Task: estimate the r²SCAN result for the (001) surface of NbVO4 [No. 13] (5.0 Å thick layer).
Answer: largest spin moment on one atom 1.506 μB

Q: What does PBEsol+U give for SrCuCrS3 [Cmcm] (spins 120° spiral)?
A: The largest spin moment on one atom is 2.964 μB and the energy relative to the parallel start is 28.55 meV per Cr atom.

Q: What does GGA-PBEsol give for Ge substituting for O (site 3 of 3) in CaV2O6 [C2/m] (1 in 18) (remark: doubtful: differences from other cells or methods may come from unequal k-meshes, smearings or other settings)?
A: The largest spin moment on one atom is 0.923 μB.

Q: What does r2SCAN+D3(BJ)-ATM give for the (101) surface of ZrCu2F8 [No. 97] (9.4 Å thick layer)?
A: The largest spin moment on one atom is 0.782 μB.

Task: estimate the TM result for Cr substituting for Nb in NbAs2 [C2/m] (16.7% Cr).
Answer: largest spin moment on one atom 1.657 μB

Q: What does r²SCAN give for FeTiF6 [P-1] (on the lattice of MnTiF6)?
A: The largest spin moment on one atom is 3.830 μB.

Q: What does GGA-PBEsol give for GeCu2O4 [No. 15] ((110) plane strained biaxially by -0.5%) (remark: doubtful: it relaxed to a cell whose proportions differ from the given one's by over 8%)?
A: The largest spin moment on one atom is 0.550 μB, the energy relative to the unstrained cell is 0.366 meV/atom and the mean in-plane stress, positive in tension is -0.744 GPa.
In experiments on unstrained GeCu2O4 (I41/amd), the ordered moment is 0.89 μB (for Cu, 2 K, neutron powder diffraction).

Task: estimate the HSE06 result for OsYH6 [No. 166] (remark: doubtful: the result may have an error that comes from the set-up or the analysis).
Answer: largest spin moment on one atom 0.451 μB

Task: estimate the r²SCAN result for IrRb2O2F4 [No. 12].
Answer: largest spin moment on one atom 0.358 μB

Q: What does mBEEF give for TaVO4 [No. 12]?
A: The largest spin moment on one atom is 1.905 μB.

Q: What does r²SCAN give for rhombohedral GdOF?
A: The largest spin moment on one atom is 6.866 μB.

Q: What does GGA-PBEsol give for CoK2F2Br2 [No. 12] ((001) plane strained biaxially by +1%) (remark: doubtful: the cell isn't fully relaxed)?
A: The largest spin moment on one atom is 2.436 μB, the energy relative to the unstrained cell is 1.056 meV/atom and the mean in-plane stress, positive in tension is 0.636 GPa.

Q: What does r2SCAN+D3(BJ) give for CuSiO3 [No. 51] ([010] axis strained uniaxially by +1.5%) (remark: not the ground state)?
A: The largest spin moment on one atom is 0.723 μB, the energy relative to the unstrained cell is 2.815 meV/atom and the uniaxial stress, positive in tension is 5.348 GPa.

Q: What does AM05 give for CoSnBr6 [R-3]?
A: The largest spin moment on one atom is 2.391 μB.

Task: estimate the HSE06 result for the (100) surface of RhSr2BaO5 [No. 71] (7.6 Å thick layer).
Answer: largest spin moment on one atom 0.605 μB

Task: estimate the r²SCAN result for TaCr3Ag2S8 [No. 10] (remark: not the ground state).
Answer: largest spin moment on one atom 2.874 μB